DFT results

Crystal; Symmetry; Method; Result; experimental value
PtSn; -; r²SCAN; "relative volume change upon formation from the pure elements -5.33 %; energy of formation ΔE_f -129.20 kJ/mol; decomposition energy (compound minus competing phases) -24.80 kJ/mol"; -
matlockite-type barium fluoroiodide (BaIF); -; r2SCAN+rVV10; "C_v(50 K) 34.5 J/(mol K); C_v(100 K) 55.8 J/(mol K); C_v(200 K) 68.7 J/(mol K); C_v(298 K) 72.0 J/(mol K); C_v(600 K) 74.1 J/(mol K); C_v(1000 K) 74.7 J/(mol K)"; -
tetragonal Sc2NiGa; #123; r²SCAN; "formation energy relative to the convex hull 32 meV/atom; E_coh 4.46 eV/atom; D(E_F) 0.54 per eV per atom; bare electronic specific heat coefficient γ 5.12 mJ/(mol K²); crystal density 5.29 g/cm3"; -
trigonal Sr3Fe2PdO9; #164; r2SCAN+U; "formation energy relative to the convex hull 35 meV/atom; D(E_F) 0.30 per eV per atom; bare electronic specific heat coefficient γ 10.5 mJ/(mol K²); crystal density 5.91 g/cm3"; -
stage-1 LiC6; -; r²SCAN; "formation energy relative to the convex hull 2 meV/atom; E_coh 6.78 eV/atom; D(E_F) 0.16 per eV per atom; bare electronic specific heat coefficient γ 2.59 mJ/(mol K²); crystal density 2.22 g/cm3"; Sommerfeld coefficient = 3.01 mJ/(mol K²) (low-temperature specific heat)
monoclinic Na2MnInSe4; #10; r²SCAN; "formation energy relative to the convex hull 17 meV/atom; E_coh 3.23 eV/atom; D(E_F) 0.22 per eV per atom; bare electronic specific heat coefficient γ 4.16 mJ/(mol K²); crystal density 4.83 g/cm3"; -
Y5Ta2O12; C2/m; r²SCAN; "formation energy relative to the convex hull 37 meV/atom; E_coh 7.35 eV/atom; D(E_F) 0.06 per eV per atom; bare electronic specific heat coefficient γ 2.9 mJ/(mol K²); crystal density 6.51 g/cm3; SOC-corrected formation energy -3.628 eV/atom"; -
Cu4O3; I41/amd; harmonic phonons (r2SCAN, with PBEsol+U's Born charges); "r2SCAN phonon entropy S_ph(298 K) 172.2 J/(mol K); harmonic heat capacity C_V at 298 K (r2SCAN) 139.3 J/(mol K); highest q = 0 phonon frequency from the analytic part of the r2SCAN dynamical matrix 668 cm^-1; wavenumber of the largest imaginary mode at the r²SCAN level (written as negative, 0 if absent) 0 cm^-1; r2SCAN frequency of the lowest optical mode at Γ (negative values denote imaginary frequencies) 58 cm^-1; average phonon frequency (r2SCAN) 311 cm^-1"; Cu4O3 (I41/amd): highest zone-centre phonon = 651 cm⁻¹ (film, micro-Raman)